Within LDA, Al2AsSbO8 in Cmmm is found to have a transverse speed of sound in a polycrystal of 5.032 km/s and an elastic Debye temperature of 788.4 K.
Within r2SCAN with HSE06 band edges, an O-site vacancy in Al2SiO5 in Pnnm (site 4g at 0.08 0.14 0) (remark: further charges may be stable) is found to have an emission width at 300 K (hole capture at charge +1) of 0.98 eV.
Within PBEsol, Ga5P2AsSb2 in I-4m2 (-1% biaxial strain in the (001) plane) is found to have a volume of 23.5 Å³ per atom.
Within r2SCAN+U, KFe3(SO4)2(OH)6 in R-3m (remark: without LO-TO splitting) is found to have a highest zone-center phonon of 3600 cm⁻¹.
Pb2Eu2O7 in Fd-3m was studied in r2SCAN, where its sizes of spin moments (with spin-orbit coupling, Eu) equals 5.98 μB and its net spin moment (with spin-orbit coupling) equals 11.95 μB per formula unit.
Within HSE06, Cu2WSe4 in P-42m is found to have a calculated least direct gap of 2.13 eV, a calculated band gap with spin-orbit coupling of 1.60 eV and a calculated least direct gap with spin-orbit coupling of 2.12 eV.
IrSn2 in Fm-3m (at 600 K) was studied in r2SCAN, where its median free path (heat carriers) equals 6.3 nm, its median speed (heat carriers) equals 1.7 km/s and its median lifetime (heat carriers) equals 3.1 ps.
An isolated Se solute atom in V3GeN in Cmcm was studied in r2SCAN (remark: it replaces Ge), where its heat of solution at saturation equals 1.56 eV and its change of volume equals 0.9 Å³ per solute atom.
LiAgFeBr5 in C2/c was studied in r2SCAN+U+rVV10 shifted to the HSE06 gap, where its refractive index at 589 nm (at 3° from c) equals 2.12, its refractive index at 589 nm (nearly perpendicular to the bc plane) equals 2.18 and its refractive index at 589 nm (along b) equals 2.27.
Measurements on GdNi (Cmcm) find a volume of 20.62 Å³/atom (diffraction). GdNi in Cmcm was studied in PBE, where its volume equals 20.7 Å³ per atom.
Measurements on Hf2Be17 (phase not stated) find a density of 4.78 g/cm³ (X-ray). Within r2SCAN, Hf2Be17 in P63/mmc is found to have a shear modulus of 158 GPa, a Young's modulus of 340 GPa, a Poisson ratio of 0.08, a density of 4.83 g/cm³, a hydrostatic bulk modulus of 133 GPa and a universal anisotropy index of 0.01.
Within AM05+SOC, L21 ScPt2In is found to have a density of states within about 0.2 eV of the Fermi level of 0.458 states/eV per atom and a mean Fermi velocity of 6.923 10⁵ m/s.
A (11-23)-oriented surface of huntite-type TbFe3(BO3)4 (outermost layer O (out of BO), subsurface half a layer of B, Tb, O (out of 3 O), O, O, half a layer of Fe, BO, 2 O, half a layer of O and Fe, from the bulk band edges) was studied in HSE06 (remark: 4f levels left out), where its surface ionization energy equals 7.88 eV.
Within SOGGA, Na2CdSTe in P3m1 is found to have a formation energy of -0.77 eV per atom.
CaMg2Bi2 in P-3m1 (-0.75% biaxial strain in the (0001) plane) was studied in PBEsol, where its energy relative to the unstrained cell equals 0.946 meV/atom and its mean in-plane stress, positive in tension equals -0.648 GPa.
Ca3Ir2Ga2 in Pbcm was studied in r2SCAN, where its formation energy equals -0.65 eV per atom.